Values from experiment

Experiments find that KMnAg3(CN)6 (P312, 17 atoms per cell, 100 K, diffraction) has a unit-cell volume of 331.9 Å³.